According to DFT-r2SCAN, LaRuSn₃ (I4mm, no. 107) has an intensity reflection coefficient at 450 nm of 46 %, an intensity reflection coefficient at 550 nm of 53 %, an intensity reflection coefficient at 633 nm of 53 % and an intensity reflection coefficient at 650 nm of 53 %.
At the DFT-HSE06 level, demicheleite-(I) (BiSI) shows an enthalpy of formation of -0.43 eV per atom. Experimentally, BiSI (Pnma) has a formation enthalpy of -121.7 kJ/mol, or -0.4204 eV/atom (powder, 298 K, EMF of concentration cells).
According to DFT-r2SCAN, Ba₃Cu₂Au₄ (C2/m, no. 12) has a 5d-projected local density of states at the Fermi level per eV per barium atom of 0.44, a 3d-projected local density of states at the Fermi level per eV per copper atom of 0.053 and a 5d-projected local density of states at the Fermi level per eV per gold atom of 0.038.
According to DFT-r2SCAN, MgMnGa₂ (P4/mmm, no. 123) has a Mn quadrupolar coupling magnitude of 7.22 MHz, a max. NQR freq. (Mn) of 2.17 MHz, a Vzz at the Ga nucleus of -4.06 ×10²¹ V/m², an EFG asymmetry parameter η at the Ga site of 0.63, a Ga quadrupolar coupling magnitude of 16.8 MHz and a max. NQR freq. (Ga) of 8.93 MHz.
At the r2SCAN with HSE06 band edges level, a vacancy on the Li sublattice (V_Li) in Li₈Ta₂O₉ (P1̄, no. 2) (2i site, fractional coordinates 0.45, 0.12, 0.26, growth regime where this defect forms most readily) shows a defect formation energy with EF halfway between the VBM and CBM of 0.53 eV.
At the DFT-r2SCAN level, Ba5Al2Ge7 (C2/m) shows a Ba 5p electron count per atom (filled states) of 6.0, a barycentre of the filled part of the Ba 5p band referenced to the Fermi energy of -14.01 eV, an Al 3p electron count per atom (filled states) of 2.3, a barycentre of the filled part of the Al 3p band referenced to the Fermi energy of -3.73 eV, a Ge 4s electron count per atom (filled states) of 1.5 and a barycentre of the filled part of the Ge 4s band referenced to the Fermi energy of -8.29 eV.
At the DFT-r2SCAN level, Pt₅Zn₂Si (Pbam, no. 55) shows a N(EF) with SOC of 0.20 per eV per atom and a binding energy per atom relative to free atoms (SOC included) of 4.74 eV per atom.
According to r2SCAN+U, Mn₃(PO₄)₂ (P2₁/c, no. 14) has an elastic shear modulus of 27.1 GPa, an elastic modulus of 72.0 GPa, a lateral contraction ratio ν of 0.33, a theoretical density of 3.36 g/cm^3, a hydrostatic bulk modulus of 62.7 GPa and a universal anisotropy index A^U of 0.84. As measured, Mn3(PO4)2 (phase not stated) has a density of 3.798 g/cm³ (X-ray cell).
At the DFT-r2SCAN level, Zr4Cu2S (C2/m) shows an elastic stiffness constant C11 of 149 GPa, an elastic stiffness constant C12 of 109 GPa, an elastic stiffness constant C13 of 101 GPa, an elastic stiffness constant C22 of 184 GPa, an elastic stiffness constant C23 of 86.4 GPa and an elastic stiffness constant C33 of 200 GPa.
At the DFT-r2SCAN level, LiP (P2₁/c, no. 14) shows an average on-site IFC (Li) of 32 N/m and an average on-site IFC (P) of 149 N/m.
At the DFT-r2SCAN level, the GaP (100)/Zr₃In interface shows an interfacial energy γ of -0.79 J m⁻².
According to DFT-r2SCAN, SrPd4Pt2 (I4/mmm) has a CIE L* of 80, a CIELAB a* of -2, a CIELAB yellow-blue coordinate b* of 7 and a CIELAB chroma of 7.
According to DFT-r2SCAN, CaReB₄ (Pbam, no. 55) has a magnetization M of 0.00 μB per atom.
At the isotropic Eliashberg theory in r2SCAN level, LaPd₂Al₃ (P6/mmm, no. 191) shows a r2SCAN-based isotropic Migdal–Eliashberg critical temperature corrected for spin-orbit interaction where applicable of 0.5 K.
According to r2SCAN+rVV10 shifted to the HSE06 gap, Na₄ZnAs₂ (R3̄m, no. 166) has a computed onset energy in excess of the band gap Eg of 0.65 eV, a lowest photon energy with direct absorption coefficient α_dir ≥ 10 μm⁻¹ of 2.65 eV, a 589 nm absorption coefficient due to k-conserving transitions of 2.9 per μm and an ideal PCE at 0.5 μm absorber thickness (direct transitions only) of 16.9 %.
According to DFT-r2SCAN, YWN₃ (R3c, no. 161) has an electronic contribution to the dielectric constant of 10.8, an ionic dielectric constant of 53.5, an index of refraction of 3.29, a Δn of 0.443, a sub-gap reflectivity R of 0.285 and an electronic polarizability volume of 11.2 Å³ per formula unit.
At the r2SCAN+rVV10 level, AgMg₂GaTe₄ (I4̄2m, no. 121) shows a conduction-band effective mass of 0.24 m_e.
According to r2SCAN+U+rVV10, Fr₂MnI₄ (P2₁/m, no. 11) has an energy above the convex hull of 10 meV atom⁻¹, a theoretical density of 5.01 g/cm^3 and a formation energy with SOC of -1.362 eV per atom.
According to r2SCAN+U, K₂Fe(SO₄)₂·2H₂O (P1̄, no. 2) has an elastic stiffness constant C44 of 14.3 GPa, an elastic stiffness constant C55 of 15.7 GPa, an elastic stiffness constant C66 of 22.0 GPa, an elastic stiffness constant C14 of 6.6 GPa, an elastic stiffness constant C15 of -1.1 GPa and an elastic stiffness constant C16 of -9.1 GPa.
According to r2SCAN+rVV10 and HSE06, C₄H₇CuNO₅ (P2₁/c, no. 14) has an electronic contribution to the dielectric constant of 2.55, an ionic dielectric constant of 1.38, an index of refraction of 1.60, a Δn of 0.052, a sub-gap reflectivity R of 0.053 and an electronic polarizability volume of 13.2 Å³ per formula unit.
At the r2SCAN+rVV10 with HSE06 band edges level, hexagonal WS₂ (0001)/cubic PbS (111) shows a VBM of WS₂ relative to PbS of -1.18 eV.
According to r2SCAN+rVV10, fcc Cu (100) with a tetragonal NbP (001) overlayer, lattice match 2 has a shortest interatomic distance across the interface of 2.42 Å.
At the DFT-r2SCAN level, Ra₂SnO₄ (I4/mmm, no. 139) shows a Vzz at the Ra nucleus of -3.84 ×10²¹ V/m², an EFG asymmetry parameter η at the Ra site of 0.00, a Vzz at the Sn nucleus of -12.3 ×10²¹ V/m² and an EFG asymmetry parameter η at the Sn site of 0.00.
According to DFT-r2SCAN, Li₃TlMg₄F₁₂ (Im3̄, no. 204) has a minimum lithium–fluorine bond distance d_min of 2.00 Å, a minimum magnesium–fluorine bond distance d_min of 2.01 Å and a minimum thallium–fluorine bond distance d_min of 2.76 Å.
According to DFT-r2SCAN, the Y 3d XPS peak of Y₂B₃C₂ (Cmmm, no. 65) (reference: yttrium, in space group 194) has a binding energy EB (EF = 0) of 155.40 eV, a BE shift of -0.40 eV, an initial-state component of the XPS chemical shift of -0.88 eV and a BE shift due to core-hole screening of 0.47 eV.
At the r2SCAN+U level, NaInUCl₆ (P3̄1c, no. 163) shows an absolute value of the spin moment μS at the U site (SOC included) of 1.78 μB and a total ms (with SOC) of 1.90 μB per formula unit.
According to r2SCAN+U shifted to the HSE06 gap, SrCr(PO₄)₂ (P1̄, no. 2) has a computed onset energy in excess of the band gap Eg of 0.05 eV, a lowest photon energy with direct absorption coefficient α_dir ≥ 10 μm⁻¹ of 2.52 eV, a 589 nm absorption coefficient due to k-conserving transitions of 5.0 per μm and an ideal PCE at 0.5 μm absorber thickness (direct transitions only) of 25.8 %.
At the DFT-r2SCAN level, Y₃ScSb₂ (Immm, no. 71) shows a mean-field ordering temperature of 580 K.
At the HSE06+BSE level, wurtzite ZnS (P63mc) (+2.4% uniaxial strain along [11-20], other dimensions held) shows an index of refraction at 589 nm (excitons included) of 2.617. Measurements on unstrained ZnS (sphalerite, F-43m) find a refractive index of 2.35 (at 589 nm).
At the DD-RSH-CAM level, a P-for-Si substitution (P_Si) in olivine-type Mg₂SiS₄ shows a (+/-) defect level above the top of the valence band of 3.08 eV, a (+/-) defect level below the bottom of the conduction band of 1.71 eV, a (-/3-) defect level above the top of the valence band of 4.18 eV and a (-/3-) defect level below the bottom of the conduction band of 0.61 eV.
At the r2SCAN+rVV10 level, B₀.₄₈C₀.₀₈N₀.₃₉H₀.₀₅ glass (3.013 g/cm3) (remark: a learned potential made the glass; the glass is under strong stress) shows an electronic dielectric constant of 5.77 and a static dielectric constant ε0 of 10.5.
At the DFT-r2SCAN level, CaLaRh₂ (P4/mmm, no. 123) shows an absorptive part of the interband relative permittivity at 0.5 eV of 24, an absorptive part of the interband relative permittivity at 0.75 eV of 35, an absorptive part of the interband relative permittivity at 1 eV of 35, an absorptive part of the interband relative permittivity at 1.25 eV of 26, an absorptive part of the interband relative permittivity at 1.5 eV of 20 and an absorptive part of the interband relative permittivity at 2 eV of 14.